AlTi2N (R3m) by r2SCAN (remark: metallic, and in good metals electrons carry most of the heat) → κe (Wiedemann–Franz, 300 K) 40 W/m-K, B/G 1.29, compressional wave velocity 8.82 km/s, transverse speed of sound 5.44 km/s, Debye sound velocity vD 6.00 km/s, θ_Debye 758 K, κL,min 2.0 W/m-K; vs experimental value: AlTi2N (211 MAX phase, P63/mmc): longitudinal speed of sound = 8553 m/s, Debye temperature = 740 K (from elastic constants); AlTi2N (P63/mmc): transverse speed of sound = 5.1 km/s (polycrystal, ultrasonic pulse echo)
Pr2O2Te (I4/mmm), Mg on Pr's site, in the growth that favours it most by r²SCAN with HSE06 band edges (remark: further charges may be stable) → formation energy (EF = Eg/2) 0.75 eV
C11H12O3 (P2_1) by r²SCAN+rVV10 → ΔE(VB1–VB2) 0.00 eV
In6AgBa (P4/mmm), Pd incorporated on the Ag sublattice, substitution level 1/4 by r2SCAN → near-Fermi-level density of states (DOS, window half-width ≈ 0.4 eV) 0.326 states/eV per atom
Ba6SeTe3S2 (C2) by HSE06 → calculated minimum direct band gap 2.588 eV
MgCd4Se5 (R3m), -1.2% biaxial strain in the (0001) plane by PBEsol → calculated minimum direct band gap 0.716 eV
Ga3Ti4Y2C3 (C2/c) by r2SCAN → zz component of the Y electric-field-gradient tensor in its principal axis system 4.86 ×10²¹ V/m², electric field gradient asymmetry η at the yttrium nucleus 0.24
Cs2Mg2Au2SeS3 (Cm) by PBEsol → bulk modulus K 24 GPa
PbZnSeTe (P3m1) by HSE06 → electron effective mass 0.44 m_0
C12H8Br2O (Ccc2) by r²SCAN+rVV10 → energy above the convex hull 232 meV/atom, atomization energy per atom 5.11 eV atom⁻¹, calculated density 2.01 g/cm³
Ca2Cu15Zn2 (R-3m) by r2SCAN → N(EF) 0.36 per eV per atom
AlCdSbTe (R3m) by r²SCAN + SOC → SOC-induced split-off energy of the valence band 0.73 eV, spin splitting of the valence band 0.00 meV, spin splitting ΔCB 0.00 meV, conduction-band spin-splitting coefficient α 0.16 eV Å